When Zr2TiVN4 [R-3m] is calculated with r2SCAN meta-GGA, the volume is 10.8 Å³ per atom. When Y3Zr7Ir4 [C2/m] is calculated with r2SCAN meta-GGA, the volume is 22.4 Å³ per atom. We ran r2SCAN meta-GGA on Al2O3 (aluminum(III) oxide) [Cc] and found that its volume is 12.6 Å³ per atom. Measurements on Al2O3 (R-3c) find a volume of 8.47 Å³/atom (diffraction). We ran r2SCAN+rVV10 on GaIrS3 [P2_1/m] and found that its volume is 20.0 Å³ per atom. We ran r2SCAN meta-GGA on AgS2 [Cc] and found that its volume is 21.7 Å³ per atom. We ran rMS-RPBEl on Ba4AsSe3 [Pm-3m] and found that its volume is 37.9 Å³ per atom. When Ni5ZnSe [P4/mmm] is calculated with DFT-LDA, the volume is 11.7 Å³ per atom. We ran r2SCAN meta-GGA on ZrSnSe2S2 [P-4] (at 4.5 GPa) and found that its volume is 25.8 Å³ per atom.